tetragonal Y₄SiBi₂Br in No. 139 by r2SCAN => V/N 29 Å3/atom
galena (lead sulfide) in No. 225, started as rocksalt by PET-OMat-S (machine-learned potential) => V/N 27 Å3/atom [expt.: volume 25.86 Å³/atom (120 K, diffraction)]
orthorhombic vanadium oxydifluoride (VOF₂) in No. 46 by r2SCAN+U+rVV10 => V/N 13 Å3/atom
RbSnP in P63mc by HSEsol => V/N 30 Å3/atom
cubic Ta₁₃Sn₃ in No. 202 by PBE => V/N 19 Å3/atom
tetragonal BaAl₂Ge₂ in No. 139 by r2SCAN => V/N 24 Å3/atom [expt.: volume 23.56 Å³/atom (diffraction)]
monoclinic TiV₂O₇ in No. 11 by r2SCAN+rVV10 => V/N 14 Å3/atom
orthorhombic Cs₂Hg₂ZnPo₄ in No. 21 by r2SCAN+rVV10 => V/N 39 Å3/atom
tetragonal BaAgSF in No. 129 by PBEsol => V/N 20 Å3/atom
tetragonal Sr₂CoFeO₆ in No. 123 by r2SCAN => V/N 11 Å3/atom
cubic Co₂TaSn in No. 225 by r2SCAN => V/N 15 Å3/atom
rock-salt CsH in Fm-3m by PET-OMAD-S (machine-learned potential) => V/N 31 Å3/atom [expt.: volume 32.40 Å³/atom (diffraction)]